[DFT-PBEsol] Te (P3121), at 0.5 GPa: entropy at 298.15 K = 48.41 J/(mol K) [measured: Te (hexagonal, P3121) at ambient pressure: standard entropy = 11.88 cal/(mol K)]
[DFT-PBEsol] titanium aluminide (TiAl) (P6₃/mmc): min. optical phonon freq. at Γ (imag. as negative) = 132.4 1/cm, average linear thermal expansion coefficient at room temperature = 9.871 10⁻⁶/K, α_⊥c(300 K) = 13.11 10⁻⁶/K, c-axis coefficient of thermal expansion (CTE) at room temperature = 3.395 10⁻⁶/K, Gruneisen gamma at room temperature = 1.363, C_P(T = 300 K) = 47.50 J/(mol K) [measured: TiAl (L1_0, P4/mmm): linear thermal expansion coefficient = 11 10⁻⁶/K; TiAl (P4/mmm): linear thermal expansion coefficient = 11 10⁻⁶/K (296 to 1273 K), linear thermal expansion coefficient = 11.43 10⁻⁶/K (293 to 1343 K), heat capacity = 48.6 J/(mol K)]
[r2SCAN, harmonic, at constant volume] La8Ge5S (I-4), element: S: constant-volume heat capacity at 298 K (r2SCAN, harmonic approximation) = 340 J/(mol K)
[DFT (r2SCAN)] Sc₂Hf₂Sn₂N (I4/mmm): ΔE_hull = 66 meV per atom, cohesive energy per atom = 5.55 eV per atom, density of states at the Fermi level = 0.66 per eV per atom, γ_bare = 10.85 mJ/(mol K²), crystal density = 8.12 g cm⁻³, SOC-corrected formation energy = -0.964 eV per atom
[r2SCAN+rVV10] BaYbCdSbP (Cmc2₁): ΔE_hull = 44 meV per atom, cohesive energy per atom = 3.51 eV per atom, density of states at the Fermi level = 0.18 per eV per atom, γ_bare = 2.15 mJ/(mol K²), crystal density = 6.61 g cm⁻³, SOC-corrected formation energy = -1.078 eV per atom
[DFT (r2SCAN)] Hf₂CoRh (Fm-3m): ΔE_hull = 57 meV per atom, cohesive energy per atom = 6.34 eV per atom, density of states at the Fermi level = 0.52 per eV per atom, γ_bare = 4.88 mJ/(mol K²), crystal density = 12.9 g cm⁻³, SOC-corrected formation energy = -0.631 eV per atom
[DFT (r2SCAN)] CoN (F-43m): ΔE_hull = 119 meV per atom, cohesive energy per atom = 4.65 eV per atom, density of states at the Fermi level = 0.47 per eV per atom, γ_bare = 2.22 mJ/(mol K²), crystal density = 6.30 g cm⁻³
[PBEsol+DMFT] NiAs-type molybdenum mononitride (MoN) (P6₃/mmc): Sommerfeld coefficient = 2.402 mJ/(mol K²)
[PBEsol+DMFT] Hf₂Ti₂VSe₁₀ (C2/m): Sommerfeld coefficient = 45.47 mJ/(mol K²)
[DFT (r2SCAN)] CuPdP₂O₇ (C2/c): molar heat capacity at constant volume at 50 K = 30 J/(mol K), molar heat capacity at constant volume at 100 K = 74 J/(mol K), molar heat capacity at constant volume at 200 K = 138 J/(mol K), molar heat capacity at constant volume at 298 K = 178 J/(mol K), molar heat capacity at constant volume at 600 K = 236 J/(mol K), molar heat capacity at constant volume at 1000 K = 258 J/(mol K)
[DFT (r2SCAN)] Nb₃Mn₈Zn (Cm): cohesive energy per atom = 3.84 eV per atom, density of states at the Fermi level = 0.72 per eV per atom, γ_bare = 20.5 mJ/(mol K²), crystal density = 7.52 g cm⁻³
[DFT (r2SCAN)] HoZnSn₂ (P4/nmm) (remark: 4f levels left out): ΔE_hull = 29 meV per atom, density of states at the Fermi level = 0.38 per eV per atom, γ_bare = 3.60 mJ/(mol K²), crystal density = 8.50 g cm⁻³, SOC-corrected formation energy = -0.470 eV per atom
[r2SCAN+rVV10] BaPt₂Bi₂ (P2₁/m): ΔE_hull = 0.0 meV per atom, cohesive energy per atom = 4.60 eV per atom, density of states at the Fermi level = 0.50 per eV per atom, γ_bare = 5.95 mJ/(mol K²), crystal density = 12.09 g cm⁻³, SOC-corrected formation energy = -0.607 eV per atom
[r2SCAN+U] Cs2TlFeF6 (Fm-3m): molar heat capacity at constant volume at 50 K = 108 J/(mol K), molar heat capacity at constant volume at 100 K = 159 J/(mol K), molar heat capacity at constant volume at 200 K = 209 J/(mol K), molar heat capacity at constant volume at 298 K = 228 J/(mol K), molar heat capacity at constant volume at 600 K = 243 J/(mol K), molar heat capacity at constant volume at 1000 K = 247 J/(mol K)
[DFT (r2SCAN)] BaCa₄Co₂N₄ (P4/ncc): entropy of lattice vibrations at 50 K = 22 J/(mol K), entropy of lattice vibrations at 100 K = 79 J/(mol K), entropy of lattice vibrations at 200 K = 194 J/(mol K), entropy of lattice vibrations at 298 K = 280 J/(mol K), entropy of lattice vibrations at 600 K = 455 J/(mol K), entropy of lattice vibrations at 1000 K = 592 J/(mol K)
[DFT (r2SCAN)] IrPt (R-3m): ΔE_hull = 25 meV per atom, cohesive energy per atom = 6.38 eV per atom, density of states at the Fermi level = 1.24 per eV per atom, γ_bare = 5.86 mJ/(mol K²), crystal density = 21.8 g cm⁻³, SOC-corrected formation energy = 0.030 eV per atom
[DFT (r2SCAN)] DyCoC (P42/mmc): ΔE_hull = 0.0 meV per atom, density of states at the Fermi level = 0.24 per eV per atom, γ_bare = 1.68 mJ/(mol K²), crystal density = 8.53 g cm⁻³, M_tot (excl. 4f) = 0.00 μB per formula unit
[DFT (r2SCAN)] BaIn₃Sn (Cmcm): ΔE_hull = 17 meV per atom, cohesive energy per atom = 2.97 eV per atom, density of states at the Fermi level = 0.27 per eV per atom, γ_bare = 3.15 mJ/(mol K²), crystal density = 6.40 g cm⁻³, SOC-corrected formation energy = -0.476 eV per atom
[DFT (r2SCAN)] HgCr5Se8 (C2/m): ΔE_hull = 40 meV per atom, cohesive energy per atom = 3.45 eV per atom, density of states at the Fermi level = 0.29 per eV per atom, γ_bare = 9.5 mJ/(mol K²), crystal density = 6.03 g cm⁻³, SOC-corrected formation energy = -0.725 eV per atom
[DFT (r2SCAN)] Ca₃Au₇Ga₄ (C2/m): ΔE_hull = 12 meV per atom, cohesive energy per atom = 3.59 eV per atom, density of states at the Fermi level = 0.36 per eV per atom, γ_bare = 11.8 mJ/(mol K²), crystal density = 10.6 g cm⁻³, SOC-corrected formation energy = -0.634 eV per atom
[PBEsol+DMFT] iron disilicide (FeSi2) (P4/mmm): Sommerfeld coefficient = 2.472 mJ/(mol K²)
[r2SCAN+rVV10] Sc₅SnBi₄ (I4/m): ΔE_hull = 54 meV per atom, cohesive energy per atom = 4.26 eV per atom, density of states at the Fermi level = 0.25 per eV per atom, γ_bare = 5.9 mJ/(mol K²), crystal density = 7.39 g cm⁻³, SOC-corrected formation energy = -0.778 eV per atom
[DFT (r2SCAN)] Sr₃Au₄In (Immm): ΔE_hull = 95 meV per atom, cohesive energy per atom = 3.37 eV per atom, density of states at the Fermi level = 0.47 per eV per atom, γ_bare = 8.80 mJ/(mol K²), crystal density = 8.19 g cm⁻³, SOC-corrected formation energy = -0.680 eV per atom
[DFT (r2SCAN)] C15 HfCo₂: ΔE_hull = 22 meV per atom, cohesive energy per atom = 5.55 eV per atom, density of states at the Fermi level = 0.43 per eV per atom, γ_bare = 3.06 mJ/(mol K²), crystal density = 12.04 g cm⁻³, SOC-corrected formation energy = -0.281 eV per atom [measured: formation enthalpy = -118.2 kJ/mol (298 K, direct synthesis calorimetry)]
[DFT (r2SCAN)] Ti₃Si₂ (P4/mbm): molar heat capacity at constant volume at 50 K = 9.0 J/(mol K), molar heat capacity at constant volume at 100 K = 44.0 J/(mol K), molar heat capacity at constant volume at 200 K = 90.0 J/(mol K), molar heat capacity at constant volume at 298 K = 106.5 J/(mol K), molar heat capacity at constant volume at 600 K = 120.0 J/(mol K), molar heat capacity at constant volume at 1000 K = 123.0 J/(mol K)
[DFT (r2SCAN)] La₅Ru₂Ga (I4/mcm): ΔE_hull = 40 meV per atom, cohesive energy per atom = 4.77 eV per atom, density of states at the Fermi level = 1.06 per eV per atom, γ_bare = 19.92 mJ/(mol K²), crystal density = 7.24 g cm⁻³
[PBEsol+DMFT] Ta₅Nb (P-3m1), uniaxially strained by -1.5% along [0001]: Sommerfeld coefficient = 20.562 mJ/(mol K²)
[DFT (r2SCAN)] Hf2MnRu (Fm-3m): ΔE_hull = 104 meV per atom, cohesive energy per atom = 5.96 eV per atom, density of states at the Fermi level = 0.54 per eV per atom, γ_bare = 5.04 mJ/(mol K²), crystal density = 12.73 g cm⁻³, SOC-corrected formation energy = -0.412 eV per atom
[PBEsol+DMFT] NbV₂Fe₃Ir₃Ni₃ (P-1): Sommerfeld coefficient = 65.17 mJ/(mol K²)
[DFT (r2SCAN)] C15 PuRh₂: ΔE_hull = 0.0 meV per atom, cohesive energy per atom = 5.33 eV per atom, density of states at the Fermi level = 1.13 per eV per atom, γ_bare = 7.95 mJ/(mol K²), crystal density = 14.06 g cm⁻³, SOC-corrected formation energy = -0.643 eV per atom [measured: Sommerfeld coefficient = 144.9 mJ/(mol K²) (at low temperatures, from the specific heat), formation enthalpy = -180 kJ/mol (298 K, Knudsen effusion mass spectrometry)]
[DFT-PBEsol] Ag3InGa2O6 (C2/m): average linear thermal expansion coefficient at room temperature = 7.644 10⁻⁶/K, Gruneisen gamma at room temperature = 1.205, C_P(T = 300 K) = 244.7 J/(mol K), entropy at 298.15 K = 286.1 J/(mol K)
[PBEsol+DMFT] MgY2Ni9 (R3m): Sommerfeld coefficient = 71.56 mJ/(mol K²)